First-principles data

Compound	Space group	System	measured	Theory	Remark	Result
CrPt7	I4/mmm	-	-	revTPSS	doubtful	magnetic moment 0.33 μB/atom
a-Ge–Si–Te–Se (49 at.% Ge, 8 at.% Si, 29 at.% Te and 14 at.% Se)	-	-	-	r²SCAN+rVV10	a learned potential made the glass; its conductivities tend to be high	Cahill-Pohl minimum thermal conductivity at 300 K 0.37 W/(m K); Cahill-Pohl minimum thermal conductivity at high temperature 0.38 W/(m K); longitudinal speed of sound 2.99 km/s; transverse speed of sound 1.70 km/s
HfTiO4	Cmmm	(100) face, O-terminated, with HfTiO2 beneath, from the bulk band edges	-	r²SCAN	-	surface electron affinity 5.36 eV
Rh7Al3	C2/m	-	-	r²SCAN	-	unscreened plasma energy of free electrons 3.54 eV; least unscreened plasma energy over polarisations 2.43 eV; lowest plasmon 19.94 eV; plasmonic quality −ε1/ε2 at 633 nm 0.26; sunlight absorbed by an opaque piece 33 %; daylight through a 10 nm film 15 %
BaNiGa6	P4/mmm	-	-	r²SCAN	-	field gradient Vzz (Ba) 2.84 ×10²¹ V/m²; field gradient's asymmetry (Ba) 0.00; quadrupole coupling size (Ba) 16.2 MHz; highest NQR line (Ba) 8.10 MHz; field gradient Vzz (Ni) -2.24 ×10²¹ V/m²; field gradient's asymmetry (Ni) 0.00
MnSb2O6	P321	-	-	r²SCAN+U	-	field gradient Vzz (Mn) -1.03 ×10²¹ V/m²; field gradient's asymmetry (Mn) 0.82; quadrupole coupling size (Mn) 8.18 MHz; highest NQR line (Mn) 2.23 MHz
La6As3PS2	C2/m	-	-	r²SCAN+rVV10	metallic, and in good metals electrons carry most of the heat	bulk over shear modulus 1.70; longitudinal sound speed 4.91 km/s; transverse sound speed 2.82 km/s; mean sound speed 3.13 km/s; Debye temperature 308 K; minimum lattice thermal conductivity 0.64 W/(m K)
PdAuAgIn2	P3m1	-	-	HSE	-	volume 20.4 Å³/atom
KH3F4	R-3c	-	-	r²SCAN	-	electrons per atom (filled shells, K 3p) 6.0; band centre from the valence band top (filled shells, K 3p) -8.32 eV; electrons per atom (filled shells, H 1s) 0.3; band centre from the valence band top (filled shells, H 1s) -4.54 eV; electrons per atom (filled shells, F 2p) 5.6; band centre from the valence band top (filled shells, F 2p) -1.06 eV
Rb2AlF6	P-3m1	at the lattice parameters of K2AlF6	-	GGA-PBEsol	-	lowest optical phonon at the zone centre (negative if imaginary) 53.83 cm⁻¹
Ta4AlC3 MAX phase	-	-	band gap 0 eV (β, metallic, no gap)	PBEsol+DMFT at 600 K with a fixed double counting, paramagnetic	-	paramagnet's gap by DMFT 0.0 eV; mass enhancement by DMFT 1.05; electronic heat capacity coefficient γ by DMFT, per formula unit 7.0 mJ/(mol K²); largest instantaneous local moment along one axis by DMFT 1.66 μB; paramagnet's largest lasting local moment along one axis by DMFT 0.05 μB
Ta2Cu3Ni3	P-6m2	-	-	MACE-MPA-0 (machine-learned potential)	-	bulk modulus 171 GPa
BaZnIn	C2/m	-	-	r²SCAN	-	bulk modulus 23 GPa
Ti2V3CN4	P-6m2	-	-	GGA-PBEsol	-	lowest optical phonon at the zone centre (negative if imaginary) 110.5 cm⁻¹
Mg6RuS6O2	I4/mmm	-	-	r²SCAN+rVV10	-	magnetic moment 0.13 μB/atom
CaCu3Al2	Cmmm	(110) surface	-	the study of adsorption in HSE06 (starting from r²SCAN's structures)	-	adsorption energy of H by HSE06 -0.52 eV; adsorption energy of N by HSE06 -1.10 eV; adsorption energy of H less that of N by HSE06 0.58 eV
Bi2O2(SeO4)	Ccce	interstitial Bi, in equilibrium with the phases into which the crystal would decompose	-	r²SCAN with HSE06 band edges	-	formation energy with Fermi level in mid gap 4.33 eV
Mg6NiCoO8	P4/mmm	-	-	r²SCAN+U	-	mean Bader charge (Mg) 1.75 e; mean Bader charge (Ni) 1.24 e; mean Bader charge (Co) 1.32 e; mean Bader charge (O) -1.63 e
Hf4Nb2ZnB10	R-3m	-	-	r²SCAN	-	magnetic moment 0.00 μB/atom
KScSe2	P-3m1	-	-	RPA@r²SCAN	-	formation energy -1.84 eV/atom
CaAg2SnBr6	R-3	-	-	r²SCAN+rVV10	-	calculated least direct gap with spin-orbit coupling 3.09 eV
C9H7ClN2O2	P-1	-	-	r²SCAN+rVV10	-	electron density of states mass 6.5 m_e; effective density of conduction states at 300 K 4.2e+20 per cm³; distance to the next conduction band 0.09 eV; hole mass 2.8 m_e; hole density of states mass 5.7 m_e; effective density of valence states at 300 K 3.4e+20 per cm³
YScZn4	P6/mmm	-	-	r²SCAN	-	bulk modulus 81 GPa
rhombohedral BiAlO3	R3c	shear strain of +4.5% between the [1-100] and [11-20] directions	-	HSE	-	calculated band gap 3.91 eV
CaPdBi2	Cmcm	-	-	r²SCAN+rVV10	-	electrons per atom (filled shells, Pd 4d) 9.4; band centre from the Fermi level (filled shells, Pd 4d) -3.11 eV; electrons per atom (filled shells, Bi 6s) 1.9; band centre from the Fermi level (filled shells, Bi 6s) -11.08 eV; electrons per atom (filled shells, Bi 6p) 3.6; band centre from the Fermi level (filled shells, Bi 6p) -3.03 eV
Sb2O5	C2/c	-	volume 11.37 Å³/atom (diffraction)	r²SCAN	-	volume 11.5 Å³/atom
LiMgZnAlTe4	I-4	-	-	r²SCAN+rVV10	-	bulk modulus 38 GPa
IrN2	P21/c	-	-	r²SCAN	-	electron Frohlich coupling 0.057; electron polaron binding 4.2 meV; electron polaron mass 1.6 m_e; hole Frohlich coupling 0.028; hole polaron binding 2.1 meV; hole polaron mass 0.44 m_e
post-aragonite BaCO3	-	interstitial Li	-	r²SCAN with HSE06 band edges	further charges may be stable	zero phonon line (hole capture at charge 0) 4.74 eV; relaxation energy (hole capture at charge 0) 2.20 eV; mean phonon energy (hole capture at charge 0) 95 meV; lower bound on the Huang Rhys factor (hole capture at charge 0) 23.1; classical barrier to nonradiative capture (hole capture at charge 0) 0.74 eV; emission peak if radiative (hole capture at charge 0) 2.55 eV
Zr2Fe3Ir	R-3m	-	-	r²SCAN + SOC	-	spin magnetisation 0.83 T
C24H21F2NO3	P1	-	-	r²SCAN+rVV10	-	mean Bader charge (C) 0.17 e; mean Bader charge (H) 0.11 e; mean Bader charge (O) -1.20 e; mean Bader charge (N) -1.34 e; mean Bader charge (F) -0.70 e
Ni (111) on Ga2O3 (01−12) (corundum structure)	-	-	-	r²SCAN+rVV10	-	spacing 1.77 Å